Computed values

formula & space group & case & theory & remark & result & expt. \\
\hline
Sr₃Ca₂LaTe₆ & C2/m, #12 & - & r2SCAN+rVV10 & - & n(La 5d) per atom summed over filled states 2.1; n(La 4f) per atom summed over filled states 0.2; barycentre of the filled part of the La 4f band referenced to the Fermi energy -2.98 eV; n(Te 5s) per atom summed over filled states 1.8; barycentre of the filled part of the Te 5s band referenced to the Fermi energy -12.10 eV; n(Te 5p) per atom summed over filled states 5.2 & - \\
F-43m TiCoSb(110) on P21/c Pb2O3(10-1) & - & - & r2SCAN+rVV10 & - & work of separation (WoS) 3.58 J m⁻²; d_min (film–substrate) 1.76 angstrom; interfacial dipole -0.607 eV & - \\
Cu2CdGeTeSe3 & Cm & (20-1) surface, ending in Ge over CdSe2, from the bulk band edges & HSE06 & - & valence band maximum below the vacuum level 5.30 eV & - \\
Hg₃SeTe₂ & I4̄m2, #119 & -2.25% uniaxial strain along [100], other dimensions held & r2SCAN & without LO-TO splitting & ω_max(Γ) 152 cm-1 & - \\
LaPtAsO & P4/nmm, #129 & - & PBEsol & - & ΔH_f -1.91 eV atom⁻¹ & - \\
ZnSnAsP & I2₁2₁2₁, #24 & - & r2SCAN & signs depend on the cell's orientation & r63^ion 0.85 pm/V; r41^ion 0.86 pm/V; r52^ion 0.88 pm/V & - \\
(001)-oriented SrMg₂Rh surface & Cmcm, #63 & 16.0 Å film & HSE06 & - & DOS near E_F (about ±0.2 eV) 0.389 states/eV per atom & - \\
interface of β-Al₁.₅Ga₀.₅O₃ with β-Al₁.₂₅In₀.₅Ga₀.₂₅O₃, pseudomorphic on β-Al₀.₇₅Ga₁.₂₅O₃(001) & - & - & a dielectric-dependent hybrid + SOC & this method failed a lab check: barrier for holes & valence band offset of β-Al₁.₅Ga₀.₅O₃ with respect to β-Al₁.₂₅In₀.₅Ga₀.₂₅O₃ -0.301 eV & - \\
AlMo2N5 & P-3 & - & r2SCAN & - & ρ_calc 4.25 g/cm^3; energy relative to competing phases 49 meV atom⁻¹; cohesive energy of the solid 5.54 eV atom⁻¹ & - \\
Be₂HgSSe₂ & Cmc2₁, #36 & - & vdW-DF3-opt2 & - & CBM effective mass 0.24 m_e & - \\
cubic NaWO₃ & - & - & r2SCAN+U & - & ΔH_f -2.18 eV atom⁻¹ & - \\
MgNbB4 & Pmmm & (011) surface & r2SCAN & - & surface energy σ 2.44 J m⁻² & - \\
KBr₂F₈ & C2/m, #12 & - & r2SCAN+rVV10 shifted to the HSE06 gap & - & computed absorption onset energy minus bandgap 0.05 eV; lowest photon energy with direct absorption coefficient α_dir ≥ 10 μm⁻¹ 1.35 eV; limiting efficiency of a 0.5-micrometre-thick solar cell based on the direct absorption spectrum 19.1 % & - \\
Na4Ga3Ge3O12I & P-43n & - & r2SCAN & - & average phonon frequency of the Na atoms 190 cm-1; average phonon frequency of the Ga atoms 255 cm-1; average phonon frequency of the Ge atoms 304 cm-1; average phonon frequency of the O atoms 469 cm-1; average phonon frequency of the I atoms 55 cm-1 & - \\
rock salt indium nitride & - & +6.75% shear strain between [110] and [001] & GFN1-xTB (tight binding) & without LO-TO splitting & ω_max(Γ) 260 cm-1 & InN (F-43m): highest zone-centre phonon = 457 cm⁻¹ (film, Raman scattering) \\
Ca₃AgGa₃ & C2/m, #12 & - & r2SCAN & - & nearest-neighbour spacing d(Ga–Ga) 2.55 angstrom; minimum silver–gallium bond distance d_min 2.64 angstrom; minimum calcium–silver bond distance d_min 3.18 angstrom; minimum calcium–gallium bond distance d_min 3.19 angstrom & - \\